Computed values

Compound & Space group & System & expt. & Functional & Remark & Result \\
\hline
Ba5Nb4O15(0001) with a zinc oxide (11-20) overlayer & - & - & - & r2SCAN+rVV10 with HSE06 band edges & - & VBO (ZnO relative to Ba5Nb4O15) 0.973 eV; CBO (ZnO relative to Ba5Nb4O15) -0.606 eV \\
Hf3Mn2Fe7 & R-3m & - & - & DFT (r2SCAN) & - & computed band-gap energy (incl. SOC) 0.00 eV \\
Sr2O(CN2) & R-3m & Sr self-interstitial (Sr(i)) & - & r2SCAN with HSE06 band edges & further charges may be stable & zero-phonon line for hole capture in charge state +1 2.85 eV; Franck-Condon shift dFC for capture of a hole by a center of charge +1 0.65 eV; average phonon energy for hole capture in charge state +1 55 meV; peak emission energy Eem for hole capture at charge +1 (if radiative) 2.20 eV \\
FeSi-type ruthenium monosilicide & - & - & - & r2SCAN, quasi-harmonic to first order & - & r2SCAN-calculated average linear thermal expansivity at T = 300 K 5.59 ×10⁻⁶ K⁻¹; average linear thermal expansion coefficient from 300 to 1000 K calculated with r2SCAN 6.2 ×10⁻⁶ K⁻¹; r2SCAN-calculated mean Grüneisen constant at 300 K 1.34; αV BT (300 K, r²SCAN) 3.66 MPa/K \\
Mg3NiAl3Si2 & P-62m & - & - & DFT (r2SCAN) & - & D(EF) 0.18 per eV per atom \\
ZnO & F-43m & - & ZnO (P63mc): volume 11.90 Å³/atom (293 K, diffraction) & r2SCAN+D3(BJ) & - & volume per atom 11.8 Å³/atom \\
Ca2Mg(CO3)3 & P31c & - & - & DFT (r2SCAN) & - & average on-site force constant of Ca 127 N/m; average on-site force constant of Mg 159 N/m; average on-site force constant of C 912 N/m; average on-site force constant of O 400 N/m \\
MgSc7In8Te16 & C2/m & - & - & r2SCAN+rVV10 & - & mass density 5.74 g cm⁻³; energy above the convex hull of competing phases 25 meV/atom; energy of cohesion 3.84 eV atom⁻¹; total DOS at the Fermi energy 0.06 per eV per atom \\
AlHf3N2 & P63/mmc & - & - & r2SCAN, harmonic & - & r2SCAN wavenumber of the lowest Γ-point optical phonon (negative when imaginary) 49 1/cm; highest optical phonon frequency at the Gamma point calculated with r2SCAN without LO/TO splitting 526 1/cm; lowest cell-doubling phonon frequency (r2SCAN, negative if imaginary) 30 1/cm; frequency of the most unstable phonon mode from r2SCAN (negative, or 0 if all modes are stable) 0 1/cm; highest phonon frequency calculated with r2SCAN 555 1/cm; r²SCAN mean phonon frequency 282 1/cm \\
ordered Zr2As0.75P0.25 & I4mm & - & - & MACE-MPA-0 (machine-learned potential) & - & formation enthalpy -0.91 eV atom⁻¹ \\
C5H2S4 & P212121 & - & - & r2SCAN+rVV10 & - & energy above the convex hull 247 meV/atom; energy of cohesion 4.86 eV atom⁻¹; mass density 1.89 g cm⁻³ \\
IrPt2Ni3Al6 & P4mm & - & - & DFT-LDA & doubtful: a reported test of magnetic order or of stability may not show what is said of it & DOS near EF (about ±0.4 eV) 0.390 states/eV per atom \\
PdNb2Se6 & C2/m & - & - & OFR2 & - & DOS near EF (about ±0.2 eV) 0.543 states/eV per atom \\
Ti3MoRu3Co & P4mm & +2% biaxial strain in the (100) plane & - & HSEsol & - & computed energy band gap 0.00 eV \\
Cu3TaS3Te & R3m & +1.12% shear strain between [0001] and [1-100] & - & PET-MAD-S 1.6 (machine-learned potential) & - & min. optical phonon freq. at Γ (imag. as negative) 72.24 1/cm \\
Cd2PdBr8 & C2/m & - & - & r2SCAN+rVV10 shifted to the HSE06 gap & - & computed offset of the absorption onset above the band gap 0.11 eV; direct-transition absorption onset at α = 10 × 10⁴ cm⁻¹ 1.81 eV; direct-transition absorption coefficient α(589 nm) 65 per μm; maximum theoretical PV efficiency for a 0.5-micrometer-thick absorber (direct absorption only) 25.9 % \\